monoclinic ThCe2Na3Te6 (C2/m, No. 12)
functional: r2SCAN+rVV10
magnetic moment at the Ce site: 1.17 Bohr magnetons
magnetic moment at the Th site: 0.07 Bohr magnetons

Mn6GeSi (P4/mmm)
functional: r2SCAN meta-GGA
magnetic moment at the Ge site: -0.07 Bohr magnetons
magnetic moment at the Si site: 0.06 Bohr magnetons

tetragonal SnIn2Sr5 (I4/mcm, No. 140)
functional: r2SCAN meta-GGA
magnetic moment at the In site: 0.05 Bohr magnetons

orthorhombic GaSr2GeSe5 (Cmc21, No. 36)
functional: r2SCAN+rVV10
magnetic moment at the Ge site: 0.04 Bohr magnetons

tetragonal SnPd14Cr (P4/mmm, No. 123)
functional: r2SCAN meta-GGA
magnetic moment at the Cr site: 3.36 Bohr magnetons

cubic CoFeMnGe (F-43m, No. 216)
functional: r2SCAN meta-GGA
magnetic moment at the Mn site: 3.01 Bohr magnetons
magnetic moment at the Fe site: 2.71 Bohr magnetons
magnetic moment at the Co site: 1.57 Bohr magnetons
magnetic moment at the Ge site: -0.05 Bohr magnetons
measured: ordered moment = 1.95 μB (polycrystal, for Mn, 295 K, XMCD sum rules), ordered moment = 0.82 μB (polycrystal, for Co, 295 K, XMCD sum rules)

monoclinic MnAgTe4 (C2/m, No. 12)
functional: r2SCAN+rVV10
magnetic moment at the Mn site: 3.90 Bohr magnetons

trigonal ordered Rb1.5Na0.5MnO4 (P-3m1, No. 164)
functional: r2SCAN+U
magnetic moment at the Mn site: 0.81 Bohr magnetons

tetragonal Ag2Rb2F5 (P4/mmm, No. 123)
functional: r2SCAN meta-GGA
magnetic moment at the Ag site: 0.08 Bohr magnetons

KGdP4O12 (P21)
functional: r2SCAN meta-GGA
magnetic moment at the Gd site: 6.88 Bohr magnetons

rhombohedral SnCo3Mg2 (R-3m, No. 166)
functional: r2SCAN meta-GGA
magnetic moment at the Mg site: -0.06 Bohr magnetons
magnetic moment at the Co site: 1.78 Bohr magnetons

monoclinic AgPd8Fe2 (C2/m, No. 12)
functional: r2SCAN meta-GGA
magnetic moment at the Fe site: 3.53 Bohr magnetons